Simulation summary

compound & space group & method & highest mode slope [cm-1/GPa] & highest mode Gruneisen parameter & least Gruneisen parameter of modes from 50 cm-1 & bulk modulus [GPa] & measured \\
\hline
SrAgSF & P4/nmm, no. 129 & r2SCAN & 5.4 & 1.09 & 1.09 & 64 & - \\
B2 RuAl & Pm-3m & r2SCAN & 2.8 & 1.94 & 1.94 & 221 & bulk modulus 208 GPa \\
Cu2BeSiS4 & I-42m, no. 121 & r2SCAN & 6.7 & 1.11 & 0.19 & 94 & - \\
BaPt & P63/mmc & r2SCAN & 5.6 & 2.10 & 0.9 & 53 & - \\
FeCo6Al5 & Cmmm, no. 65 & r2SCAN & 3.8 & 1.65 & 1.46 & 180 & - \\
aragonite-type europium(II) carbonate & - & r2SCAN & 3.1 & 0.13 & -0.6 & 63 & - \\
HfNiGa & P-62m, no. 189 & r2SCAN & 3.0 & 2.02 & 1.2 & 163 & - \\
HfVSi & P4/nmm, no. 129 & r2SCAN & 3.2 & 1.40 & 1.04 & 171 & - \\
SrP8N14 & Cmcm, no. 63 & r2SCAN & 5.0 & 0.41 & -0.5 & 132 & - \\
karrooite (MgTi2O5) & Cmcm & r2SCAN & 5.2 & 1.15 & -1.31 & 176 & bulk modulus 158 GPa (karrooite (pseudobrookite type), disordered cations, K' fixed at 4, high-pressure X-ray diffraction) \\
1T-niobium diselenide & - & r2SCAN+rVV10 & 3.0 & 0.36 & 0.36 & 37 & NbSe2 (P63/mmc): bulk modulus 41 GPa \\
B3 aluminum arsenide & - & r2SCAN & 5.5 & 1.17 & 1.17 & 76 & bulk modulus 77 GPa (zincblende) \\
rhombohedral BiAlO3 & R3c & r2SCAN & 5.1 & 0.89 & -1.03 & 130 & - \\
Sc4GeSe3 & I4/mmm, no. 139 & r2SCAN & 4.1 & 1.36 & -0.1 & 85 & - \\
YMoO3 & Pnma & r2SCAN+U & 3.9 & 1.05 & -0.1 & 181 & - \\
MgIrF6 & R-3 & r2SCAN & 0.9 & 0.04 & -0.09 & 29 & - \\
langasite-type STGS & - & r2SCAN & 4.0 & 0.42 & -1.0 & 105 & - \\
luzonite-type In0.25Ga0.75P & P-43m, no. 215 & r2SCAN & 4.8 & 1.07 & -0.9 & 82 & - \\
Li4TaNb3O12 & R3 & r2SCAN & 3.0 & 0.41 & 0.18 & 120 & - \\
δ′-strontium metasilicate & - & r2SCAN & 4.1 & 0.33 & 0.12 & 85 & SrSiO3 (Pm-3m): bulk modulus 211 GPa (diamond-anvil cell P-V data) \\
C & R-3m & r2SCAN+rVV10 & 4.2 & 0.10 & -0.02 & 37 & C (diamond, Fd-3m): bulk modulus 443 GPa (298 K) \\
In2GaAs3 & I-4m2, no. 119 & r2SCAN+rVV10 & 4.1 & 1.06 & -1.6 & 64 & - \\
layered perovskite strontium pyroniobate & Cmc2_1, no. 36 & r2SCAN & 4.4 & 0.51 & -0.1 & 99 & - \\
Ti5B6 & Cmmm, no. 65 & r2SCAN & 4.8 & 1.30 & 0.83 & 225 & - \\